First-principles data

formula & space group & case & experiment & functional & remark & result \\
\hline
Sc3Al3C & Fd-3m, No. 227 & - & - & r2SCAN meta-GGA & - & mean Bader basin volume (Sc) 11.7 Å³; mean Bader basin volume (Al) 21.0 Å³; mean Bader basin volume (C) 20.0 Å³ \\
TlIn2WF8 & C2/m, No. 12 & - & - & r2SCAN+U & - & volume 18.0 Å³/atom \\
Ca2Sc2Bi2S & I4/mmm, No. 139 & - & - & r2SCAN+rVV10 & - & interband ε2 (3 eV) 12; interband ε2 (5 eV) 7.5 \\
C16H28N2NiO10S4 & P-1 & - & - & r2SCAN+rVV10 & - & energy above hull 133 meV/atom; cohesive energy 4.49 eV/atom; density 1.75 g/cm³ \\
amorphous Al60Si23Ta17 oxide & - & - & - & r2SCAN+rVV10 & a learned potential made the glass & mean Born charge (Al) 2.87 e; mean Born charge (O) -1.87 e; mean Born charge (Si) 3.32 e; mean Born charge (Ta) 4.95 e \\
ZnS & P3m1 & - & ZnS (F-43m): highest zone-centre phonon 277 cm⁻¹ (Raman scattering at room temperature) & CHGNet 0.3.0+D3(BJ) (machine-learned potential) & without LO-TO splitting & highest zone-center phonon frequency 316 cm-1 \\
NbTe5 & Cmcm, No. 63 & - & - & r2SCAN meta-GGA & - & density 5.88 g/cm³; energy above competing phases 48 meV/atom; cohesive energy 3.23 eV/atom; states at Fermi level 0.33 per eV per atom \\
PbCd4Te5 & R3m, No. 160 & - & - & HSE06 hybrid DFT & - & computed band gap 1.57 eV \\
La4SiTeSe2 & P2/m, No. 10 & - & - & HSE06 hybrid DFT & - & computed band gap with spin-orbit coupling 0.00 eV \\
Cs5Nb2S4Cl9 & Immm & - & - & r2SCAN+rVV10 & - & computed widest gap near the Fermi level 1.877 eV; computed gap between filled and empty levels 1.877 eV \\
Ni5Ge & C2/m, No. 12 & (001) face, top layer Ni, then Ni, Ni, Ni and Ni and, on the other side, top layer Ge, then Ni & - & r2SCAN meta-GGA & - & mean surface energy 2.05 J/m²; mean tensile surface stress averaged over directions 2.4 N/m \\
alpha-Cu2V2O7 & - & evaluated at temperature T = 300 K & - & r2SCAN meta-GGA & - & cubic forces at classical thermal displacements percent of harmonic 16 \\